DFT results

Q: What does r²SCAN give for IrCu3Al4 [P4/mmm]?
A: The magnetization M is 0.00 μ_B/atom.

Q: What does r2SCAN+U+rVV10 give for CsMnCl3 [R-3m]?
A: The largest atomic magnetic moment is 4.47 μ_B, the J_s is 0.00 T and the E(lowest non-FM order) − E(FM) is -29 meV per magnetic atom.

Task: estimate the r2SCAN+rVV10 result for H2SO4 [C2/c].
Answer: average volume per atom 10.4 A^3/atom
As measured, H2SO4 (C2/c) has a volume of 11.15 Å³/atom (diffraction).

Task: estimate the r2SCAN+rVV10 result for monoclinic MgPH [C2, no. 5].
Answer: largest Brillouin scattering figure of merit n⁷p²/ρv 301 10⁻⁹ m² s/kg, pressure derivative of the average refractive index (dn/dP) 7.27 10⁻³ per GPa, stress-optical constant C_max 25.26 per TPa and maximum acousto-optic figure of merit M_2 for longitudinal waves 3.54 10⁻¹⁵ s³/kg

Q: What does r2SCAN+rVV10 give for stannite CuZn2GaSe4 [I-42m]?
A: The crystal density is 5.48 g/cm^3, the E_compound − E_competing phases is 4 meV atom⁻¹ and the cohesive energy per atom is 3.36 eV atom⁻¹.

Task: estimate the r²SCAN result for BeZr2N3F [P21].
Answer: formation enthalpy -1.99 eV atom⁻¹

Q: What does GGA-PBE give for LiEu2AlO4 [P21/m]?
A: The crystal density is 6.36 g/cm^3, the E_compound − E_competing phases is 74 meV atom⁻¹, the cohesive energy per atom is 5.36 eV atom⁻¹ and the DOS at the Fermi level is 0.10 per eV per atom.

Q: What does r2SCAN+U give for orthorhombic U₄K₃O₁₃ [Cmcm, no. 63]?
A: The largest atomic magnetic moment is 0.88 μ_B, the J_s is 0.04 T and the E(lowest non-FM order) − E(FM) is 372 meV per magnetic atom.

Task: estimate the r2SCAN+rVV10 result for tetragonal Cd₇Se₆Cl₂ [P4̄m2, no. 115].
Answer: formation enthalpy -0.84 eV atom⁻¹

Task: estimate the r²SCAN result for Ba2Ca2Hg [I4/mmm].
Answer: magnetization M 0.00 μ_B/atom

Task: estimate the PBEsol against the same mixture result for monoclinic YLuO₃ [Cm, no. 8] (compare: mixture).
Answer: ΔE vs. competing-phase mixture (PBEsol) 28 meV atom⁻¹

Task: estimate the r2SCAN+rVV10 result for LiMg4Sn2B6 [P-3m1].
Answer: crystal density 3.99 g/cm^3, cohesive energy per atom 4.30 eV atom⁻¹ and DOS at the Fermi level 0.257 per eV per atom